Calculated properties

- Co₄Ge₆Mn [I4̄2m, No. 121]: r2SCAN (remark: the magnetic order is undecided) magnetization M 0.45 μB/atom
- C₁₀H₂₄Cl₄CuN₄S₂ [P1̄, No. 2]: r²SCAN+rVV10 number of electrons in occupied 2p states per N atom 4.0, VBM-referenced center of mass of the occupied N 2p partial DOS -6.16 eV, number of electrons in occupied 1s states per H atom 0.6, VBM-referenced center of mass of the occupied H 1s partial DOS -5.73 eV, number of electrons in occupied 3d states per Cu atom 9.4, VBM-referenced center of mass of the occupied Cu 3d partial DOS -1.98 eV
- double perovskite strontium aluminum tantalate, under biaxial strain of +1% in the (110) plane: HSE06+BSE Eb (lowest direct exciton) 0.678 eV, n(589 nm) with excitonic effects 2.119
- TiO₂(HF)·H₂O [P1̄, No. 2]: HSE06 computed lowest direct bandgap 4.69 eV
- HgSbP [P3m1]: r2SCAN second-highest principal plasma energy divided by the highest 0.83, solar-weighted absorptance of a planar surface 41 %, −Re(ε)/Im(ε) at a wavelength of 1064 nm 0.08, spectral reflectance at 1064 nm 53 %, polarization contrast in reflectance at 1064 nm 17 points
- BaNd₂O₅Pt [P4/mbm, No. 127], (101) surface, Nd termination above 2 O, from the bulk band edges: HSE06 (remark: 4f levels left out) surface electron affinity 1.01 eV
- Ba3InAs3 [Pnma]: r²SCAN+rVV10 elastic constant C11 53.0 GPa, elastic constant C12 26.8 GPa, elastic constant C13 21.1 GPa, elastic constant C22 73.9 GPa, elastic constant C23 20.8 GPa, elastic constant C33 52.4 GPa
- Ba₃O₉Sc₂W [P3̄m1, No. 164], mobile holes (h⁺): HSE06 + spin-orbit coupling thermopower at 900 K for a doping level of 1e+18 cm⁻³ 843 uV/K, thermopower at 900 K for a doping level of 1e+19 cm⁻³ 644 uV/K, thermopower at 900 K for a doping level of 1e+20 cm⁻³ 446 uV/K, thermopower at 900 K for a doping level of 1e+21 cm⁻³ 250 uV/K
- amorphous GeO$_2$-doped In$_2$O$_3$ (18.2 mol% GeO$_2$): r2SCAN (remark: a learned potential made the glass) DC dielectric constant 15.272
- U2CmO6 [Cc]: r²SCAN+U Cm magnetic moment 6.45 μB
- Ti5VAg8 [Cmmm], -1.2% biaxial strain in the (001) plane: SevenNet-0 (machine-learned potential) (remark: not the ground state) strain energy 2.362 meV atom⁻¹, mean in-plane stress σ∥ (positive = tensile) -1.874 GPa
- antiperovskite CSc₃Sn: WC DOS within ~0.4 eV of EF 0.476 states/eV per atom
- ordered W₀.₂₅Mo₀.₇₅Te₀.₅Se₁.₅ [P3m1, No. 156]: r²SCAN+rVV10 electron effective mass for density of states calculations 2.1 mₑ, Nc at room temperature 7.5e+19 per cm³, gap to the next-higher conduction band 0.00 eV, hole effective mass mh* 0.95 mₑ, valence-band density-of-states effective mass 2.4 mₑ, hole effective density of states (Nv) at room temperature 9.5e+19 per cm³
- Hf₃InZn₂ [P4/mmm, No. 123], -0.5% [001] uniaxial strain: PBEsol mean atomic volume 18.4 Å³/atom
- FeRh₂ [P3̄m1, No. 164]: r2SCAN number of electrons in occupied 3d states per Fe atom 6.5, occupied Fe 3d band centre relative to EF -3.31 eV, number of electrons in occupied 4d states per Rh atom 8.3, occupied Rh 4d band centre relative to EF -2.82 eV
- beta-trilithium phosphate: r2SCAN mean atomic volume 9.6 Å³/atom; vs measured: volume 9.72 Å³/atom (diffraction)
- InLuPt [P6̄2m, No. 189]: r2SCAN number of electrons in occupied 5d states per Lu atom 2.1, occupied Lu 5d band centre relative to EF -2.84 eV, number of electrons in occupied 4f states per Lu atom 14, occupied Lu 4f band centre relative to EF -5.07 eV, number of electrons in occupied 5d states per Pt atom 9.0, occupied Pt 5d band centre relative to EF -3.50 eV
- GeRu₅Ti₄ [P4/mmm, No. 123], (110) surface, 8.6 Å thick film: PBEsol electron work function 4.62 eV
- Ba₂S₆SnTi [R3̄, No. 148]: LDA (remark: doubtful: the cell and its end members may not have kept one structure) mixing energy relative to BaSnS₃ and BaTiS₃ in the R3̄c structure 28.89 meV atom⁻¹
- Ag₂CdS₂Se₂Sn [Fmm2, No. 42], Cd-site vacancy (V_Cd): r²SCAN+rVV10 with HSE06 band edges no. of unpaired electrons for defect charge 0 0.00, no. of unpaired electrons for defect charge -1 1, no. of unpaired electrons for defect charge -2 0.00
- O₆Si₂Zr [C2/c, No. 15], F-for-O substitution (F_O), site (0.14, 0.26, 0.21), multiplicity 8, Wyckoff letter f: r²SCAN with HSE06 band edges (remark: further charges may be stable) E_ZPL (hole capture, initial charge 0) 4.62 eV, lattice relaxation energy for hole capture by the 0 charge state 1.08 eV, average phonon energy ⟨ħω⟩ for hole trapping at a defect of charge 0 86 meV, Huang–Rhys factor (lower bound) for hole capture in the 0 charge state 12.5, ΔEb (classical, nonradiative hole capture, q = 0) 2.92 eV, luminescence band maximum for radiative capture of a hole by the defect with charge 0 3.55 eV
- lawrencite (iron(II) chloride) [R3̄m, No. 166]: optB86b-vdW (remark: in its own antiferromagnetic order) magnetization M 0.00 μB/atom; vs measured: saturation moment per atom 1.467 μB (single crystal, in a saturating field, 4.2 K, saturation magnetisation above the metamagnetic transition)
- Ca₆N₂Te₃ [R3̄c, No. 167], evaluated at temperature T = 300 K: r²SCAN+rVV10 phonon frequency below which 50% of the heat is carried 48 cm^-1, phonon frequency below which 90% of the heat is carried 169 cm^-1
- N₂OZr₂ [I4/mmm, No. 139]: HSE06 computed energy band gap 2.70 eV
- Ga₅Rh₂Sr [Immm, No. 71]: r2SCAN ε2 at 0.5 eV excluding the intraband (Drude) term 49, ε2 at 0.75 eV excluding the intraband (Drude) term 46, ε2 at 1 eV excluding the intraband (Drude) term 40, ε2 at 1.25 eV excluding the intraband (Drude) term 27, ε2 at 1.5 eV excluding the intraband (Drude) term 23, ε2 at 2 eV excluding the intraband (Drude) term 16
- Rb2KSbS4 [I-42m]: r²SCAN+rVV10 distance to the convex hull 17 meV atom⁻¹, atomization energy per atom 3.28 eV/atom, mass density 3.15 g/cm³, formation enthalpy with spin-orbit coupling -1.065 eV/atom
- InPdTi [Cmcm, No. 63]: HISS computed energy band gap 0.00 eV
- Rh2CuGe [Fm-3m]: PBEsol+SOC DOS within ~0.2 eV of EF 0.394 states/eV per atom, average vF 5.078 10⁵ m/s, Hill shear modulus 78.53 GPa, Young's modulus E in the Hill approximation 211.7 GPa, C11 306.3 GPa, C12 194.2 GPa
- Br₄CaPb [C2/m, No. 12]: r²SCAN+rVV10 average volume of calcium atoms by Bader partitioning 13.8 Å3, average volume of lead atoms by Bader partitioning 25.3 Å3, average volume of bromine atoms by Bader partitioning 40.3 Å3
- crystalline Zr₃HfN₄–a-Al₂O₃ interface, with 4.5 O/nm² at the interface: r²SCAN with HSE06 band edges (remark: a learned potential made the glass; doubtful) EF − Ev at the interface 3.99 eV
- Al₁₂La₄Rh [Im3̄m, No. 229]: r2SCAN number of electrons in occupied 5d states per La atom 2.8, occupied La 5d band centre relative to EF -2.21 eV, number of electrons in occupied 4f states per La atom 0.1, occupied La 4f band centre relative to EF -1.33 eV, number of electrons in occupied 4d states per Rh atom 8.5, occupied Rh 4d band centre relative to EF -2.67 eV
- Ba₂O₆UZn [Fm3̄m, No. 225]: r2SCAN (remark: has imaginary modes) minimum phonon frequency (negative if imaginary) -23 cm^-1, largest phonon frequency in the Brillouin zone 743 cm^-1